We ran r2SCAN on IrRb2O3 in P21/m and found that its density is 4.76 g/cm³, its energy above competing phases is 66 meV/atom and its cohesive energy is 4.08 eV/atom.
We ran r2SCAN on Ni4CoZr in F-43m and found that its density is 8.61 g/cm³, its cohesive energy is 5.10 eV/atom and its states at Fermi level is 0.623 per eV per atom.
When CrCo2O6 in C2/m is calculated with r2SCAN, the density is 5.29 g/cm³, the cohesive energy is 4.79 eV/atom and the states at Fermi level is 0.20 per eV per atom.
We ran r2SCAN+rVV10 on LiCs4Cl5 in P4/m and found that its density is 3.68 g/cm³, its energy above competing phases is 53 meV/atom and its cohesive energy is 3.38 eV/atom.
When CoTaB in Pnma (spin polarisation off) is calculated with r2SCAN, the density is 12.91 g/cm³, the cohesive energy is 6.86 eV/atom and the states at Fermi level is 0.71 per eV per atom.
We ran r2SCAN+rVV10 on ZnCu2SiTe4 in Pm and found that its density is 5.77 g/cm³, its cohesive energy is 3.25 eV/atom and its states at Fermi level is 0.169 per eV per atom. In experiments on ZnCu2SiTe4 (stannite, I-42m), the density is 5.77 g/cm³ (300 K, X-ray).
When AgLi2F4 in I4/mmm is calculated with r2SCAN, the density is 2.75 g/cm³, the energy above competing phases is 104 meV/atom and the cohesive energy is 3.64 eV/atom.
We ran r2SCAN+rVV10 on FrYS2 in R-3m and found that its density is 5.31 g/cm³.
When Co3TeO6 in R3 is calculated with r2SCAN+U, the density is 6.15 g/cm³.
We ran r2SCAN on GaNaBr2Cl2 in Fmm2 and found that its density is 2.86 g/cm³, its energy above competing phases is 19 meV/atom and its cohesive energy is 2.97 eV/atom.
When Mn3Li6O2F8 in Pm is calculated with r2SCAN+U, the density is 3.31 g/cm³ and the energy above competing phases is 70 meV/atom.
When PdBaP2 in Cmcm is calculated with r2SCAN, the density is 5.31 g/cm³, the energy above competing phases is -23 meV/atom, the cohesive energy is 4.22 eV/atom and the states at Fermi level is 0.19 per eV per atom.
When Ca5Pd3Sb2 in R-3m is calculated with PBEsol, the density is 5.45 g/cm³ and the states at Fermi level is 0.36 per eV per atom.
We ran r2SCAN on Mo2MnO7 in R-3 and found that its density is 3.10 g/cm³, its energy above competing phases is 31 meV/atom and its cohesive energy is 5.53 eV/atom.
When sulphotsumoite (Bi3Te2S) is calculated with vdW-DF-cx, the density is 8.06 g/cm³, the energy above competing phases is 12 meV/atom and the states at Fermi level is 0.04 per eV per atom. As measured, it has a density of 8.13 g/cm³ (sulphotsumoite, calculated from cell, X-ray).
When AlGaP2 in R3m is calculated with r2SCAN, the density is 3.23 g/cm³ and the energy above competing phases is 3 meV/atom.
We ran r2SCAN on Li3SbS4 in Pmn21 and found that its density is 2.56 g/cm³, its energy above competing phases is -30 meV/atom and its cohesive energy is 3.38 eV/atom.
We ran r2SCAN+rVV10 on ZrLa2SeS4 in Pbam and found that its density is 5.12 g/cm³, its energy above competing phases is 64 meV/atom and its cohesive energy is 5.90 eV/atom.
We ran r2SCAN on Rh2SrGe2 in I4/mmm and found that its density is 7.624 g/cm³, its mean distance to the nearest neighbour is 2.619 Å, its lattice constant a is 4.194 Å, its lattice constant c is 10.87 Å and its mean distance from the Sr site to its 16 nearest neighbours is 3.367 Å. Experiment gives it a = 4.193, c = 10.724 Å (powder XRD).
We ran LDA on HgPd3 in P63/mmc and found that its density is 14.15 g/cm³, its mean distance to the nearest neighbour is 2.746 Å, its lattice constant a is 5.537 Å, its lattice constant c is 4.595 Å and its mean distance from Hg to its 12 nearest neighbours is 2.789 Å.
When TaSeS in P21/m is calculated with r2SCAN, the density is 7.33 g/cm³, the energy above competing phases is 26 meV/atom, the cohesive energy is 5.52 eV/atom and the states at Fermi level is 0.50 per eV per atom.
We ran r2SCAN on Cu3Ba2O4Br2 in I4/mmm and found that its density is 5.03 g/cm³, its cohesive energy is 4.37 eV/atom and its states at Fermi level is 0.12 per eV per atom.
We ran PBE on ZnPdEr in P-62m and found that its density is 9.65 g/cm³, its energy above competing phases is 6 meV/atom and its states at Fermi level is 0.72 per eV per atom.
We ran r2SCAN on UYAs2 in R-3m and found that its density is 7.90 g/cm³, its energy above competing phases is -9 meV/atom, its cohesive energy is 5.35 eV/atom and its states at Fermi level is 0.27 per eV per atom.